First-principles data

We ran DFT-PBEsol on Hg₂ZnSSe₂ [Cmc2₁] and found that its atomic volume is 25.3 Å³ per atom.

We ran HSE06+D3 on orthorhombic SiS₂ [Ibam] (+2% strain applied along the [001] axis) and found that its atomic volume is 26.5 Å³ per atom. Experiment gives unstrained SiS2 (Ibam) a volume of 24.65 Å³/atom (diffraction).

We ran DFT (LDA) on gamma-InSe (-1.2% equibiaxial strain in (0001)) and found that its atomic volume is 27.8 Å³ per atom.

When IrTa₉ [C2/m] is calculated with DFT-r2SCAN, the atomic volume is 17.6 Å³ per atom.

When C3H3BrN2S3 [P21/m] is calculated with r²SCAN+D3(BJ), the atomic volume is 16.3 Å³ per atom.

We ran r²SCAN+U on AlMn₂O₆ [P3̄1m] and found that its atomic volume is 9.1 Å³ per atom.

We ran DFT-r2SCAN on AgBiVO5 [P-1] and found that its atomic volume is 14.5 Å³ per atom.

When Mo₂WS₄Te₂ [Cm] is calculated with PET-OMat-S+D3(BJ) (machine-learned potential), the atomic volume is 19.7 Å³ per atom.